Calculated properties

[r²SCAN] MnMoNbTa (F-43m, no. 216), neutral manganese antisite on the molybdenum site (MnMo), 32-atom cell: average nearest-neighbor outward relaxation at the defect site = -0.037 Å, maximum atomic displacement in the host lattice = 0.041 Å
[r2SCAN+rVV10] As3In4Sb (P-43m, no. 215), dilute Al solute (remark: it replaces In; with a chemical potential of -0.4 eV for the replaced atom): solution energy relative to the elemental solute = -0.70 eV
[r2SCAN+rVV10] zinc dinitrate (R3, no. 146): hull distance = 67 meV atom⁻¹, E_coh per atom = 3.72 eV atom⁻¹, density = 3.31 g/cm3
[r2SCAN+rVV10 shifted to the HSE06 gap] Tl2Sr2US6 (C2/m): static refractive index n(0) = 2.40, optical permittivity ε_opt = 5.78, 589 nm refractive index = 2.62, long-wavelength birefringence = 0.123, optical anisotropy Δn (589 nm) = 0.183, direct absorption onset at α = 1 μm⁻¹ = 2.69 eV
[r2SCAN+rVV10] CsSnI3 (P4/mbm): K/μ = 2.27, P-wave velocity V_P = 2.57 km s⁻¹, transverse speed of sound = 1.35 km s⁻¹, Debye-averaged speed of sound = 1.51 km s⁻¹, Θ_D = 126 K, κ_min = 0.23 W/mK
[r²SCAN] Hf5ScZr2 (Fmm2, no. 42): Fermi-level density of states = 0.63 per eV per atom
[r²SCAN] CuRhS4Si (Imma, no. 74), (110)-oriented surface, outermost layer half a layer of Cu, subsurface 2 S, from the bulk band edges: CBM depth below vacuum = 4.56 eV
[r²SCAN] 2H delafossite copper indium oxide (remark: without LO-TO splitting): maximum zone-center phonon frequency (no LO-TO splitting) = 723 cm-1; vs experimental value: CuInO2 (3-layer polytype, R-3m): highest zone-centre phonon = 678 cm⁻¹ (powder, Raman)
[r2SCAN+U and HSE06] CrGeMoO6 (P4_2nm, no. 102): highest polar LO phonon frequency = 807 cm-1
[r²SCAN] AgLa2Ru (P2/m, no. 10): ⟨q_Bader⟩(La) = 1.20 e, ⟨q_Bader⟩(Ru) = -1.45 e, ⟨q_Bader⟩(Ag) = -0.95 e
[r2SCAN+rVV10] cubic Si(110) with a cubic SiGe(110) overlayer, fit 2: interface separation work (W_sep) = 2.71 J m-2, minimum distance across the interface = 2.36 Å, dipole-induced energy shift at the interface = -0.04 eV
[r²SCAN] Ca6InSi2 (Immm, no. 71): closest Si–Si contact distance = 2.43 Å, minimum calcium–silicon bond distance d_min = 3.01 Å, minimum calcium–indium bond distance d_min = 3.32 Å
[r²SCAN] Mg3Ni4Ge4 (Immm): imaginary part of the interband dielectric function at 3 eV = 12, imaginary part of the interband dielectric function at 5 eV = 8.5
[r2SCAN+rVV10] C8H10BrNO (P-1): stiffness matrix element C11 = 25.9 GPa, stiffness matrix element C12 = 13.7 GPa, stiffness matrix element C13 = 12.9 GPa, stiffness matrix element C22 = 27.1 GPa, stiffness matrix element C23 = 16.4 GPa, stiffness matrix element C33 = 31.2 GPa
[r²SCAN] O2ScY (R-3m, no. 166): elastic shear modulus = 57 GPa, E = 149 GPa
[r²SCAN] Pd4Sn6Sr (I-42m, no. 121): N(E_F) including spin-orbit coupling = 0.46 per eV per atom